Calculated properties

Formula & Space group & System & expt. & Method & Result \\
\hline
BiLi$_6$KO$_6$ & R-3m & +1.5% uniaxial deformation along [1-100], cell otherwise fixed & - & HSE06@PBE & calculated smallest direct gap 2.967 eV \\
NbZr$_2$CN$_2$ & P-3m1 & - & - & SevenNet-0 (machine-learned potential) & lowest optical phonon at the zone centre (negative if imaginary) 104.6 cm⁻¹ \\
zincblende zinc monoselenide & F-43m & +2% uniaxial deformation along [001], cell otherwise fixed & - & Stillinger-Weber (force field) & energy relative to the unstrained cell 2.650 meV/atom; uniaxial stress, positive in tension 1.877 GPa \\
Ga$_3$Au & P4/nmm & - & - & r²SCAN & magnetic moment 0.00 μB per atom \\
MoWSe$_2$S$_2$ & P-6m2 & - & MoWSe2S2 (alloy, P63/mmc): optical gap 1.74 eV (nanostructure, UV-Vis absorbance) & HSE06+D3 & calculated band gap 0.95 eV \\
Ta2GaC MAX phase & P63/mmc & - & - & anisotropic Eliashberg theory in PBEsol & superconducting temperature by anisotropic Eliashberg theory 0.3 K \\
Rb2Ca2TeO6 & C2/m & - & - & strained cells' levels (r2SCAN, without spin-orbit coupling) & holes' deformation potential 2.7 eV \\
ordered In$_{0.5}$Al$_{0.5}$N & R3m & biaxial ε$_∥$ = +0.5%, (0001) plane & - & GGA-PBEsol & lattice constant a 3.314 Å; lattice constant c 16.33 Å; density 5.444 g/cm³; mean distance to the nearest neighbour 1.954 Å; shortest distance from Al to its first shell of neighbours 1.863 Å; longest distance from Al to its first shell of neighbours 1.991 Å \\
NiFe & P4/nmm & - & NiFe (alloy, Fm-3m): ordered moment 2.6 μB (for Fe, neutron diffuse scattering); NiFe (fcc, Fm-3m): saturation magnetisation 1.6 T & r²SCAN & largest atomic moment 2.99 μB; magnetisation 1.84 T; size of the spin polarisation at Fermi level 64 %; lead of parallel spins over the best other order 6 meV per magnetic atom \\
SnCrCs$_2$Cl$_6$ & I4/mmm & - & - & r2SCAN+rVV10 & volume 29.0 Å³ per atom \\
Mn$_3$Na$_2$Cl$_8$ & C2/m & - & - & r²SCAN & density 2.58 g/cm³; energy above competing phases 43 meV/atom; cohesive energy 3.43 eV/atom \\
NbYN$_2$S & P-6m2 & uniaxial strain ε = -0.5% along [0001] & - & GGA-PBE & volume 15.0 Å³ per atom \\